| Compound | Space group | Case | expt. | Method | Calculated band gap [eV] |
|---|---|---|---|---|---|
| wurtz-kesterite CoLi2S4Sn | - | - | band gap 2.42 eV (monoclinic) | r²SCAN | 1.53 |
| CaGeO5Zr | #2 | - | - | HSE06 | 5.67 |
| Au4Bi4SiSn | #6 | (001)-plane biaxial strain: +1.5% | - | PBEsol | 0.00 |
| CGaW2 | #160 | (0001)-plane biaxial strain: +1.2% | - | r²SCAN | 0.00 |
| NiS2 | #186 | uniaxial strain ε = -1.2% along [11-20] | unstrained NiS2 (pyrite, Pa-3): band gap 0.3 eV | HSE06+D3(BJ) | 0.00 |
| GaI4KNa2 | #10 | - | - | HSE06 | 3.64 |
| TcH3C2O2Cl2 | #2 | - | - | HSE06 | 2.95 |
| Al4F30In4MgNi | #2 | - | - | DD-RSH-CAM with spin-orbit coupling | 8.09 |
| Cs3KO6Te2 | #150 | - | - | HSE06 | 4.70 |
| Ag3Ca2F7 | #36 | - | - | HSE06 | 3.30 |
| C2SiZr | #160 | - | - | HSE06 | 1.74 |
| CuC10N2H6Br6 | #2 | - | - | HSE06 | 2.78 |
| AlGa3NSb3 | #6 | - | - | HSE06 | 0.00 |
| Cu5NbO25Ta4Ti5 | #4 | - | - | HSE06 | 2.46 |
| CuIn5Sr | #8 | - | - | r²SCAN | 0.00 |
| Rb2PuSnTe4 | P2/m | - | - | HSE06 | 0.00 |
| wurtzite CdSe | #186 | shear strain of +2.25% between the [1-100] and [0001] directions | unstrained CdSe (wurtzite, P63mc): band gap 1.73 eV | PBEsol+SOC | 0.36 |
| C18H4Cl4N4S4 | #2 | - | - | SCAN0 | 2.78 |
| C11H9BrN4S | #7 | - | - | HSE06 | 3.34 |
| Cu5Ru | #6 | - | - | HSE12 | 0.00 |
| PtRu | #123 | shear strain of +3.6% between the [100] and [001] directions | - | SCAN | 0.00 |
| TaNbO5 | Cm | - | - | PBEsol | 2.85 |
| Ba5(BO3)3Br | C2221 | - | - | r2SCAN+rVV10 | 4.33 |
| Hg4S3Se3Zn2 | #156 | (0001)-plane biaxial strain: -1.5% | - | r²SCAN | 0.00 |
| minium (O4Pb3) | - | with r2SCAN cell and atomic positions | band gap 2.1 eV (powder, optical) | CAM-B3LYP | 4.75 |
| CdTe | #166 | - | CdTe (phase not stated): band gap 1.5 eV (rounded value) | r2SCAN+rVV10 | 1.28 |
| GaInO8V2 | #12 | - | - | DD-RSH-CAM | 6.38 |
| O6Pb2TiZr | #99 | - | - | GW (G₀W₀@r2SCAN) | 3.77 |
| 4H-ZnS | P63mc | +1.6% uniaxial strain along [0001] | unstrained ZnS (4H, P63mc): band gap 3.85 eV | HSE12 | 3.72 |
| La2AlO2 | I4/mmm | - | - | HSE06 | 0.00 |
| Ti2RhNi | P4/mmm | - | - | r²SCAN | 0.00 |
| ZrCoAs | F-43m | - | - | HSE06 | 1.85 |